Values from experiment

According to lab measurements, SrFBiS2 (tetragonal layered, P4/nmm, 10 atoms per cell, single crystal, 293 K, single-crystal XRD) has a unit cell volume of 229 Å³.